Computed values

- Cu₂GeN₂ in I4̄2d: HSEsol heat of formation 0.1 eV atom⁻¹
- Ba2SrWO6 in R-3: r2SCAN+rVV10 heat of formation -3.1 eV atom⁻¹
- HfSnS₂Se₂ in P2/m: PBE+D3(BJ) heat of formation -0.9 eV atom⁻¹
- K₂Li₂SiSe₄ in Ibam: r2SCAN meta-GGA heat of formation -1.2 eV atom⁻¹
- Sc2InAlN4 in Cmmm: PET-OMat-S (machine-learned potential) heat of formation -1.1 eV atom⁻¹
- LiTlCuFeSe₃ in Pma2: r2SCAN meta-GGA heat of formation -0.6 eV atom⁻¹
- RbGd₂AsS₂ in P3̄m1: DFT (PBE) heat of formation -1.8 eV atom⁻¹
- NaCdMoF₆ in P312: r2SCAN+U heat of formation -2.7 eV atom⁻¹
- K₃Sb in P6₃/m: DFT (PBE) heat of formation -0.4 eV atom⁻¹; vs lab value: K3Sb (P63/mmc): formation enthalpy -180 kJ/mol, or -0.47 eV/atom (298 K, thermochemical tables)
- LuVSe₄ in I4₁/amd: DFT (PBEsol) heat of formation -0.9 eV atom⁻¹
- TlGe3TeI5 in P3m1: r2SCAN meta-GGA heat of formation -0.3 eV atom⁻¹
- CaSn₃Ta₄O₁₄ in R3̄m: SevenNet-0 (machine-learned potential) heat of formation -2.5 eV atom⁻¹
- CaPt₅ in P6/mmm: DFT (PBEsol) heat of formation -0.5 eV atom⁻¹
- YAlN2 in P3m1: DFT (PBEsol) heat of formation -1.3 eV atom⁻¹
- La12Lu3Ni2 in I4/mmm: r2SCAN meta-GGA heat of formation 0.0 eV atom⁻¹
- BaCaMn₂O₆ in C222₁: r2SCAN+U heat of formation -2.5 eV atom⁻¹
- Ni3GeH in Pm-3m: r2SCAN meta-GGA heat of formation -0.2 eV atom⁻¹
- RuVN2 in P-6m2: r2SCAN meta-GGA heat of formation -0.2 eV atom⁻¹
- YCd3 in Pm-3m: r2SCAN meta-GGA heat of formation -0.3 eV atom⁻¹
- Ba₅Tl₂In₃Bi in P6̄m2: r2SCAN meta-GGA heat of formation -0.7 eV atom⁻¹
- CaZnF4 in I41/a: r2SCAN meta-GGA heat of formation -3.4 eV atom⁻¹
- YHS in P6̄m2: HSE06 hybrid DFT heat of formation -1.7 eV atom⁻¹
- ZrTi₂TaN₄ in P4mm: DFT (PBE) heat of formation -1.5 eV atom⁻¹
- TiTaHfCo₉ in P4mm: SevenNet-0 (machine-learned potential) heat of formation -0.3 eV atom⁻¹